First-principles data

cubic TaRu3B [Pm-3m]; PBEsol with the coupling to phonons; linear specific heat coefficient 3.68 mJ/(mol K²)
monoclinic CoZrBr6 [P2_1]; r2SCAN+U (remark: the magnetic order is undecided); site magnetic moment (max.) 2.60 Bohr magnetons; magnetisation μ0M 0.00 T; magnetic energy difference ΔE = E_other − EFM (lowest-energy other order) 0.0 meV per magnetic atom
cubic Rh2CoGa [Fm-3m], double counting: fixed, kelvin: 1200; PBEsol+DMFT at 1200 K with a fixed double counting, paramagnetic; DMFT spectral gap in the paramagnetic state 0.0 eV; max. long-lived local moment mz (DMFT, PM phase) 2.0 Bohr magnetons; largest unscreened (instantaneous) local moment along one axis within DMFT 2.10 Bohr magnetons
α-barium aluminum pentafluoride; DFT-r2SCAN; mean atomic volume 13.9 Å³/atom; vs experimental value: volume = 13.55 Å³/atom (diffraction)
monoclinic TlCa2Nb3O10 [P2_1/c]; DFT-r2SCAN; mean atomic volume 13.9 Å³/atom
TcRuSi2 [Fm-3m]; time-dependent LDA; main EELS peak energy (TDDFT) 24.3 eV
otavite (cadmium(II) carbonate); DFT-PBEsol; theoretical density 4.988 g/cm^3; ⟨dNN⟩ 1.493 Å; unit-cell edge length a 4.952 Å; c 16.22 Å; mean nearest-neighbour (NN) distance of cadmium for a coordination number of 6 2.296 Å; vs experimental value: density = 5.024 g/cm³ (otavite, X-ray cell), a = 4.923, c = 16.287 Å (calcite type)
Cs2AuICl6 [I4/mmm]; r2SCAN+rVV10; theoretical density 3.95 g/cm^3; decomposition energy (negative if stable) 25 meV atom⁻¹; cohesive energy of the solid 2.72 eV atom⁻¹
FeCoNi2Al4 [P4/mmm]; DFT-r2SCAN; site magnetic moment (max.) 2.08 Bohr magnetons; magnetisation μ0M 0.43 T
trigonal Nd2UO6 [P-3m1]; DFT-HSE06 (remark: 4f levels left out); calculated VBM–CBM gap 3.25 eV
BaZnOTe [Cmcm]; DFT-HSE06; E_form -1.69 eV atom⁻¹
monoclinic tungstic oxide [P2_1/c]; r2SCAN with spin-orbit coupling; r2SCAN spin splitting at the valence band maximum 0.000 meV; αR (VBM, r2SCAN) 0.00 eV Å; r2SCAN spin splitting at the conduction band minimum 0.000 meV; Rashba coupling strength αR at the bottom of the conduction band in r2SCAN 0.00 eV Å; valley splitting at the valence band maximum (r2SCAN) 0.000 meV
trigonal Sr3Au2Zn2P4 [P-3m1]; r2SCAN+rVV10; E_form -0.93 eV atom⁻¹
tetragonal TiIr3 [I4/mmm]; DFT-PBEsol; Debye temperature from elastic constants 438.5 K
trigonal In2AlP2As(11-20) slab [P3m1], t_film = 6.2 Å; HSE06@PBE; calculated direct band gap 1.398 eV
triclinic V2MoO8 [P1]; DD-r2SCANH with spin-orbit coupling; energy by which the lowest direct gap exceeds the band gap with the DD-r2SCANH functional 0.10 eV
tetragonal B3N2P [I-4m2]; DFT-PBE; shear modulus (VRH average) 248.2 GPa; isotropic Young's modulus in the Voigt–Reuss–Hill (VRH) scheme 565.7 GPa; elastic modulus C11 588.5 GPa; elastic modulus C12 50.27 GPa; elastic modulus C13 130.5 GPa
rhombohedral BiAlBr6 [R3], temperature: 300, bands: hse06, carriers: holes, doping: 19; AMSET (r2SCAN's bands fitted to HSE06's, with spin-orbit coupling); Fröhlich scattering fraction for holes in the impurity-free crystal at 300 K 94 %; inverse hole lifetime due to polar phonons in the impurity-free crystal at 300 K 348.3 per ps; AMSET thermopower at 300 K for 10¹⁹ cm⁻³ hole doping 403 uV/K
tetragonal ordered Cd0.5Hg0.5Se [P-4m2]; PET-MAD-S 1.6 (machine-learned potential); E_form -0.51 eV atom⁻¹
cubic rubidium iodide [Pm-3m], in the unit cell of CsI; GW (G₀W₀@PBE); calculated direct band gap 5.291 eV; vs experimental value: unstrained RbI (rocksalt, Fm-3m): band gap = 6.1 eV
HgTe [F-43m], at 6 GPa; SCAN; mean atomic volume 30.6 Å³/atom; vs experimental value: HgTe (F-43m) at ambient pressure: volume = 33.50 Å³/atom (diffraction)
rock-salt BaTe [Fm-3m], -0.75% uniaxial strain along [001]; DFT-PBEsol; strain-induced change in total energy 0.613 meV atom⁻¹; uniaxial tensile stress (negative in compression) -0.602 GPa
orthorhombic La2SnS5 [Pbam]; DFT-r2SCAN; mean atomic volume 22.8 Å³/atom
monoclinic LiPd2GaO6 [C2/c]; DFT-r2SCAN; E_form -1.14 eV atom⁻¹
InBAs2 [R3m]; DFT-PBEsol; mean atomic volume 20.4 Å³/atom
CsCu3O2 [P-3m1]; DFT-HSE06; net spin moment 0.00 μB/atom
tetragonal Sc2AlN3 [I4/mmm]; PET-OMAD-S (machine-learned potential); mean atomic volume 10.3 Å³/atom
cubic silver monofluoride [F-43m]; DFT-r2SCAN; calculated minimum vertical gap between the valence and conduction bands 0.41 eV; vs experimental value: AgF (Fm-3m): smallest direct gap = 4.63 eV (single crystal, direct transition at zone centre)
Na2HfO3 [C2/m]; r2SCAN+rVV10; net spin moment 0.00 μB/atom
hexagonal Mo2CuBe3 [P6_3/mmc]; DFT-r2SCAN; E_form -0.24 eV atom⁻¹
tetragonal copper indium selenide [P-4m2], -2% isotropic strain within the (001) plane; DFT-PBEsol; frequency of the lowest Γ-point optical mode (negative values denote imaginary frequencies) 50.99 cm^-1
tetragonal Pb2BrClF2 [P4mm]; DFT-r2SCAN; shear modulus μ 19 GPa; E-modulus 49 GPa